Calculated properties

Formula  Symmetry  Case  Functional  Remark  Result  expt.
BaRhSn  P4/nmm  -  GGA-PBE  -  density 6.73 g/cm³; energy above competing phases -39 meV/atom; cohesive energy 4.17 eV/atom; states at Fermi level 1.01 per eV per atom  -
Y3TiN4  Pm-3m  -  GGA-PBEsol  -  formation energy -1.73 eV per atom  -
AlF4Li  Cccm  -  r²SCAN  -  formation energy -3.64 eV per atom  -
PtSeTe  P3m1  at 2 GPa  PBE+D3(BJ)  -  lowest optical phonon at the zone centre (negative if imaginary) 126.1 cm⁻¹  -
rock-salt FK  -  -  PET-OMAD-S (machine-learned potential)  without LO-TO splitting  highest zone-center phonon 175 cm⁻¹  highest zone-centre phonon 185.8 cm⁻¹
COTh  C2/m  -  GGA-PBE  -  magnetic moment 0.00 μB per atom  -
As2BaCd2  I4/mmm  -  r²SCAN  -  hole mass in the heaviest direction 1.15 mₑ; density-of-states mass of the holes 0.42 mₑ; holes' distance to the next band at their edge 0.56 eV; holes' least distance to the next band, among the states near their edge 0.47 eV; contrast between the electrons' and the holes' directions 70.8; mean mass of the heavier carrier 0.30 mₑ  -
Tl3CrWCl9  R3m  -  r²SCAN  -  density 5.26 g/cm³; cohesive energy 3.33 eV/atom  -